Within DFT-HSE06, TiV₂Co (space group Immm) (remark: without LO-TO splitting) is found to have an ω_max(Γ) of 328 1/cm.
Li2CoSiO4 (space group Pna21) was studied in r²SCAN+U (remark: without LO-TO splitting), where its ω_max(Γ) equals 1003 1/cm.
Mg₃BN₃ (space group P4/mmm) (P = 5 GPa) was studied in DFT-PBEsol (remark: without LO-TO splitting), where its ω_max(Γ) equals 1773 1/cm.
Within DFT (LDA), galena (PbS) (space group Fm3̄m) ([110] axis strained uniaxially by +0.5%) (remark: without LO-TO splitting) is found to have an ω_max(Γ) of 80 1/cm. When unstrained PbS (Fm-3m) is measured, the highest zone-centre phonon is 65 cm⁻¹ (at 300 K).